DFT (r2SCAN) predicts that the (110) surface of Re5Si3 in I4/mcm has an E_surf of 2.08 J/m^2. r²SCAN+rVV10 predicts that epsilon-FeSi in P213 has a mean atomic volume of 10.8 Å³/atom. r²SCANh predicts that ILa2Pt2 in P-6m2, #187 has a ΔHf of -1.29 eV atom⁻¹. DFT (r2SCAN) predicts that LaCoGe in P4/nmm (no spin) has a mean atomic volume of 20.6 Å³/atom. In the lab, LaCoGe (P4/nmm) shows a volume of 20.60 Å³/atom (diffraction). DFT-PBE gives B2Ru5SnW2 in P4/mbm, #127 a mean atomic volume of 13.2 Å³/atom. DFT (r2SCAN) gives L12 LuPt3 in Pm-3m a width of the photon-energy interval showing hyperbolic behaviour of 0.00 eV, a chroma of 10, a CIELAB lightness of 79, a CIELAB red–green component of -4, a yellowness (b*) of -9 and a lowest of the three principal plasma energies of 5.02 eV. PBE+U gives CrKO3Rb2 in P21/c, #14 a mean atomic volume of 20.6 Å³/atom. DFT (r2SCAN) predicts that orthorhombic lanthanum yttrium oxide has a mean atomic volume of 15.3 Å³/atom. WC gives antifluorite lithium selenide (at 4 GPa) a computed Eg (direct) of 3.672 eV. r²SCAN+rVV10 gives Cs2KBiF6 in Fm-3m a D_calc of 4.85 g/cm3 and an E_coh of 3.93 eV atom⁻¹. DFT-PBE gives SbSiTi in P4/nmm, #129 a G-modulus of 90 GPa and a Young's modulus E of 212 GPa. DFT-PBE predicts that CoCl2 (cobalt dichloride) in Pbcn, #60 has a computed minimum direct energy gap of 0.38 eV. Experiment gives CoCl2 (R-3m) an optical gap of 3.35 eV (single crystal, charge-transfer absorption edge). DFT (r2SCAN) gives AlPt2Sc in Fm-3m, #225 a D_calc of 11.98 g/cm3, an E_coh of 5.93 eV atom⁻¹ and a total density of states (TDOS) at EF of 0.42 per eV per atom. r²SCAN+D4 predicts that Cd2Cl5Li in P3m1, #156 (remark: without LO-TO splitting) has a maximum zone-center phonon frequency (no LO-TO splitting) of 461 cm^-1. DFT-PBE gives BaMg3S4 in Pm-3m, #221 a mean atomic volume of 23.1 Å³/atom. r²SCAN+rVV10 gives Rb2(NO2)(OH)·H2O in Pm, #6 a D_calc of 2.92 g/cm3, an E_compound − E_competing phases of 59 meV/atom and an E_coh of 3.66 eV atom⁻¹. DFT (r2SCAN) predicts that Cu2IrNb in P4/mmm, #123 has a lowest zone-center optical phonon frequency (negative if imaginary) of 121.6 cm^-1. HSEsol predicts that a (11-20)-oriented MgS3Zn2 surface in R3m, #160 (film 3.8 angstroms in thickness) has a computed VBM–CBM gap of 4.36 eV. PBE+D3(BJ) gives a sheet of BrHg2P in R3m, #160 (3 monolayers) a cleavage energy Ecl of 0.34 J/m^2. DFT (r2SCAN) gives Heusler Cu2HoIn a mean atomic volume of 17.6 Å³/atom. Experimentally, it has a volume of 17.77 Å³/atom (diffraction). DFT-PBE gives a (10-10)-oriented FeNi surface in R-3m, #166 (film 4.3 angstroms in thickness) a vacuum work function of 4.23 eV. DFT (r2SCAN) gives Mg2ZnN2 in P-3m1 a mean atomic volume of 11.2 Å³/atom. PET-MAD-S 1.6+D3(BJ) (machine-learned potential) predicts that rock-salt barium selenide in Fm-3m, #225 (+0.75% biaxial strain parallel to (001)) has an energy relative to the unstrained structure of 1.330 meV/atom and a mean in-plane stress σ∥ (positive = tensile) of 0.759 GPa. MACE-MPA-0 (machine-learned potential) gives neutral antisite Mn on the Ga sublattice in Ga4Mn in Im-3m, #229 (30-atom supercell, Ga-rich conditions) a ΔEf of 2.18 eV. DFT (r2SCAN) predicts that layered alpha-lithium metaaluminate has a r2SCAN high-frequency relative permittivity of 2.90. hybrid DFT (HSE06) predicts that LiN2P in Pna21, #33 has a computed minimum direct energy gap of 6.75 eV. r²SCAN+U gives CaCr2MnO6 in Amm2, #38 a D_calc of 4.04 g/cm3. DFT (r2SCAN) predicts that Ca2Mo3O8 in R3m, #160 has a computed VBM–CBM gap of 1.28 eV. derived from r²SCAN+U and from harmonic phonons (PBEsol) predicts that CoLi2Ni2O5 in C2/m, #12 has a CV per unit volume at 298 K from PBEsol harmonic phonons of 3.89 MJ/(m³·K). DFT-PBE predicts that trirutile cobalt tantalate has a D_calc of 8.16 g/cm3, an E_compound − E_competing phases of 44 meV/atom and an E_coh of 6.81 eV atom⁻¹. PBE+D3(BJ) predicts that a sheet of BiSbTe3 in R3m, #160 (2 monolayers) has a cleavage energy Ecl of 0.47 J/m^2. DFT-PBE gives CsCuHfTe3 in Cmcm a D_calc of 6.33 g/cm3, an E_compound − E_competing phases of -62 meV/atom, an E_coh of 3.76 eV atom⁻¹ and a total density of states (TDOS) at EF of 0.07 per eV per atom.